Simulation summary

crystal; space group; case; theory; remark; magnetization M [Bohr magnetons per atom]; experiment
Ti5Si4; Pnma; -; DFT-r2SCAN; -; 0.00; -
L12 PtNi3; -; +1% biaxial strain parallel to (110); DFT-r2SCAN; -; 0.72; unstrained PtNi3 (Cu3Au type, Pm-3m): saturation moment per atom = 0.415 μB (0 K, ordered state)
Fe3PdPt2; Imma; -; DFT-r2SCAN; -; 1.78; -
ScTe3; P-3m1; -; r²SCAN+D4; -; 0.00; -
EuMn2Sb2; P-3m1; -; DFT-r2SCAN; not the ground state; 3.32; -
K2Al2Sb2O7; P-3m1; -; DFT-r2SCAN; -; 0.00; -
HfFe5; P2/m; -; DFT-PBEsol; doubtful: it relaxed to a cell whose proportions differ from the given one's by over 8%; 1.62; -
UFe5Sn; Pnma; -; DFT-r2SCAN; -; 1.36; -
Pd2Al; I4/mmm; -; DFT-r2SCAN; -; 0.00; -
Ir2Co3; I4/mmm; -; MGGAC; -; 1.46; -
FeAu5Ag2; I4/mmm; -; vdW-DF-C09; -; 0.40; -
Mn2FeCo; R3m; (11-20) facet, 4.9-Å-thick slab; DFT-PBEsol; doubtful: the cells may be in different spin or electronic states, so their differences needn't come from the stated change; 1.06; -
LuFe2B2; I4/mmm; -; DFT-r2SCAN; -; 0.66; -
YAu2Al; Fm-3m; -; DFT-r2SCAN; -; 0.00; -
HoIr; Pm-3m; -; HSE06+D3; "in its own antiferromagnetic order; 4f moments left out"; 0.00; -
La3CrS6; Pnnm; -; DFT-r2SCAN; -; 0.30; -
Lu2HfIr3Co3In3; Imm2; -; DFT-HSE06; not the ground state; 0.22; -
chi-WCo3; -; +3% biaxial strain parallel to (10-10); r²SCAN+rVV10; -; 0.50; -
Fe3Co5; I4mm; -; DFT-r2SCAN; -; 2.25; -
Sr3WO6; P21/c; -; DFT-HSE06; -; 0.00; -
CrFCl2; Immm; under biaxial strain of +2% in the (001) plane, other dimensions fixed; rev-vdW-DF2; -; 0.75; -
C10H12Br8MnN6; P-1; -; r²SCAN+rVV10; -; 0.00; -
MnPd6As; P4/mmm; -; DFT-r2SCAN; -; 0.64; -
Ca2PtGeP4; Cmmm; -; DFT-r2SCAN; -; 0.00; -
Rb2CeNpN4; P2/m; -; DFT-r2SCAN; -; 0.00; -
MnTe; F-43m; -; r²SCANh; -; 0.00; -
TiW; Pmma; -; DFT-r2SCAN; -; 0.00; -
Ca15Cu16MnO32; I4/mmm; -; r²SCAN+U; -; 0.14; -
Y3Al; Pm-3m; -; DFT-r2SCAN; -; 0.36; -
Ti6RuSn2; P-62m; -; DFT-r2SCAN; -; 0.00; -
CoF2; P42/mnm; -; revTPSS; in its own antiferromagnetic order; 0.00; -
L10 CoPt; P4/mmm; +2% uniaxial strain along [001], other dimensions held; optB88-vdW; -; 1.11; unstrained CoPt (P4/mmm): net moment = 1.2 μB/atom